First-principles data

crystal, space group, case, method, remark, result, measured
HgI, No. 139, -, MACE-MPA-0+D3(BJ) (machine-learned potential), -, volume 36 Å³ per atom, volume 35.39 Å³/atom (diffraction)
ZrAs, Fm-3m, -, "phonons alone in r²SCAN, at 300 K", -, "r2SCAN electron mean free path at 300 K, including any spin-orbit correction 2.7 nm; resistivity due to phonon scattering at 300 K, calculated with the r2SCAN functional and any correction for spin-orbit interaction 40.35 μΩ cm", -
Nd3AlC, No. 221, -, DFT (r2SCAN), -, number of 5d electrons per neodymium atom in filled states 2.0; occupied Nd 5d band centre relative to E_F -1.53 eV; number of 3p electrons per aluminum atom in filled states 2.5; occupied Al 3p band centre relative to E_F -0.85 eV; number of 2p electrons per carbon atom in filled states 3.1; occupied C 2p band centre relative to E_F -1.73 eV, -
ScPd5Cu2, No. 55, -, DFT (r2SCAN), -, average partial charge on scandium by Bader partitioning 1.63 e; average partial charge on palladium by Bader partitioning -0.38 e; average partial charge on copper by Bader partitioning 0.13 e, -
Pu2NCl3, No. 72, -, DFT (r2SCAN), -, Pu–N nearest-neighbor distance 2.30 Å; Pu–Cl nearest-neighbor distance 2.81 Å, -
MnAuGa, No. 71, -, DFT (r2SCAN), -, maximum ρλ over the transport axes 28.8 ×10⁻¹⁶ Ω m², -
Ba6Au2I3Br, No. 12, -, r²SCAN+rVV10, -, cohesive energy E_c 3.62 eV per atom; crystal density 5.66 g/cc; ΔE_f with SOC -1.384 eV per atom, -
Fe3B7O13F boracite, -, -, r²SCAN+U, -, main component V_zz of the EFG tensor at Fe 20.5 ×10²¹ V/m²; asymmetry parameter of the electric field gradient at Fe 0.25; main component V_zz of the EFG tensor at F -6.12 ×10²¹ V/m²; asymmetry parameter of the electric field gradient at F 0.02, -
Zn2SiO4-III, No. 62, "Al dopant on a Zn site, growth conditions most conducive to defect formation", r²SCAN with HSE06 band edges, further charges may be stable, defect formation energy of the +1 charge state for E_F at the valence band edge -2.78 eV; defect formation energy of the 0 charge state for E_F at the valence band edge 1.81 eV, -
Ba3Mg2Cu2Sb4, No. 164, -, HSE06 + spin-orbit coupling, -, intrinsic S_aa(300 K) 520 μV/K; intrinsic S_aa(600 K) 202 μV/K; intrinsic S_aa(900 K) 104 μV/K; undoped c-axis Seebeck coefficient at 600 K -63 μV/K; undoped c-axis Seebeck coefficient at 900 K -85 μV/K, -
CaHfF6, Cmme, -, r²SCAN + spin-orbit coupling, -, energy separation of the spin-split valence bands 0.00 meV; linear spin-splitting coefficient for holes 0.00 eV Å; conduction-band spin splitting 0.00 meV; k-linear conduction-band spin-splitting coefficient 0.00 eV Å, -
Cs2LiPaSe4, P2/m, -, r²SCAN+rVV10 shifted to the HSE06 gap, -, calculated absorption threshold measured from the band-gap energy 0.21 eV; direct absorption edge (α = 10 μm⁻¹) 2.71 eV; α at 589 nm (direct transitions only) 0.00 per μm; photovoltaic efficiency limit of a 0.5 μm film from direct optical transitions 13.4 %, -
NbMnGaC, No. 187, -, DFT (PBEsol), -, "electronic DOS in a window of about ±0.2 eV centered on the Fermi energy 0.649 states/eV per atom; spin polarization near E_F 1.41 %; maximum site-projected spin moment 1.044 μ_B; E_MCA (positive: easy axis, negative: easy plane) -0.030 meV atom⁻¹; K_MCA (> 0 for an easy axis) -0.393 MJ/m³; orbital moment of the most magnetic element 0.010 μ_B", -
FeOF, No. 62, -, r²SCAN+U, -, C11 142 GPa; C12 76.5 GPa; C13 87.2 GPa; C22 243 GPa; C23 75.5 GPa; C33 110 GPa, -
barite-type BaSeO4, -, -, DFT (r2SCAN), -, energy offset between the first and second valence bands 0.00 eV, -
LaIr12B6, No. 166, -, DFT (r2SCAN), -, DOS at the Fermi level 0.72 per eV per atom, -